DFT results

| compound | symmetry | case | experimental value | functional | remark | result |
|---|---|---|---|---|---|---|
| AlZrCSi | P4/mmm | - | - | r²SCAN | - | electronic DOS in a window of about ±0.2 eV centered on the Fermi energy 0.497 states/eV per atom; avg. Fermi velocity vF 5.752 10⁵ m/s |
| D019 MoIr3 | - | - | volume = 14.29 Å³/atom (diffraction) | r²SCAN | - | average volume per atom 14.4 Å3/atom |
| TlHg4F5 | P4/nmm | - | - | r2SCAN+rVV10 | - | average volume per atom 18.2 Å3/atom |
| Ba2Cd3Sb4 | C222 | - | - | r²SCAN | - | fraction of incident solar radiation absorbed by a flat surface 56 %; plasmonic figure of merit −ε′/ε″ at 555 nm 0.00; power reflection coefficient at 555 nm 44 %; visible light transmittance of a film 10 nm thick 27 %; difference in %R between polarizations (λ = 555 nm) 10 points |
| Rb2CrSnTe4 | I222 | - | - | r²SCAN | - | enthalpy of formation -0.68 eV atom⁻¹ |
| SnIBr | Pnma | - | - | rev-vdW-DF2 | - | average volume per atom 33.9 Å3/atom |
| Ba2Nb5O9 | P4/mmm | - | - | r²SCAN | - | magnetization M 0.00 μ_B/atom |
| Li6NiZn2Si3 | Imm2 | wavelength: 555, thickness: 10 | - | PBEsol, from the optical spectrum | - | intraband plasma energy ħω_p 5.15 eV |
| PbSrZr2O6 | Amm2 | - | - | mBJ | - | hole effective mass (harmonic mean over directions) 1.808 m_e |
| TlInF6 | R-3 | - | - | HSE06 | - | calculated smallest direct gap 4.75 eV |
| ZnTcF6 | R-3 | - | - | r²SCAN | - | calculated density 4.48 g/cm3; energy relative to the most stable decomposition products -72 meV per atom; cohesive energy of the solid 4.15 eV atom⁻¹ |
| NaFeF4 | R-3 | - | NaFeF4 (NaNbO2F2 type, P21/c): density = 3.28 g/cm³ (single crystal, measured density) | r²SCAN | - | calculated density 3.27 g/cm3; energy relative to the most stable decomposition products 24 meV per atom; cohesive energy of the solid 4.29 eV atom⁻¹ |
| K2CuTaS4 | C2 | - | - | an optimally tuned hybrid with spin-orbit coupling | - | calculated Eg 4.03 eV |
| O | C2/m | - | - | r2SCAN+D4 | - | magnetization M 0.00 μ_B/atom |
| NbI2Cl2 | Immm | - | - | r2SCAN+rVV10 | - | enthalpy of formation -1.12 eV atom⁻¹ |
| In2AlAs3 | Imm2 | on the lattice of In2AlP3 | - | HSE06@PBE | - | calculated Eg 1.73 eV |
| KCaF3 | Pm-3m | - | KCaF3 (Pnma): band gap = 10.86 eV | HSE06 | - | calculated Eg 8.45 eV |
| face-centered cubic Au | - | -1.5% equibiaxial strain in (110) | unstrained Au (fcc, Fm-3m): resistivity = 2.2 μΩ cm (300 K) | r²SCAN | - | electron-phonon resistivity at 300 K 2.8 uOhm cm |
| CaTa2O6 | P-31m | - | - | r²SCAN | - | calculated density 6.91 g/cm3; energy relative to the most stable decomposition products 46 meV per atom; cohesive energy of the solid 7.14 eV atom⁻¹ |
| rocksalt LiF | - | under uniaxial strain of +3% in the [001] direction | - | PBEsol | - | lowest optical phonon frequency at Γ (imaginary shown as negative) 224.9 cm⁻¹ |
| Na2Tl2OBr2 | I4/mmm | - | - | r2SCAN, of the electrons alone, at long wavelengths | - | birefringence magnitude 0.053; refractive index (RI) 2.039 |
| Pb | Fm-3m | - | a = 4.95 Å (fcc (A1), 293 K, 99.99% purity, X-ray diffraction), density = 11.3 g/cm³ (300 K) | PBEsol | - | lattice parameter along the a axis 4.938 Å; calculated density 11.43 g/cm3; mean distance to the closest neighbouring atom 3.491 Å; mean nearest-neighbour (NN) distance of lead for a coordination number of 12 3.491 Å |
| In4AsN3 | P-43m | - | - | PBEsol | - | bulk modulus B0 104 GPa |
| CsN2 | I4/mmm | - | - | PBE | doubtful: it includes the strain energy of another functional's geometry | enthalpy of formation -0.15 eV atom⁻¹ |